First-principles data

Cs3BaPb2F9 (P-3m1); r2SCAN+SOC; r2SCAN-calculated gap including spin-orbit effects 3.55 eV
NaInO2 (R-3m); r2SCAN+SOC; r2SCAN-calculated gap including spin-orbit effects 2.69 eV; vs measured: band gap 3.9 eV (rhombohedral delafossite, powder, diffuse reflectance spectroscopy)
Cs2TeF6 (P-3m1); r2SCAN+SOC; r2SCAN-calculated gap including spin-orbit effects 4.06 eV
SrHgAs2O7 (P-1); r2SCAN+SOC; r2SCAN-calculated gap including spin-orbit effects 2.06 eV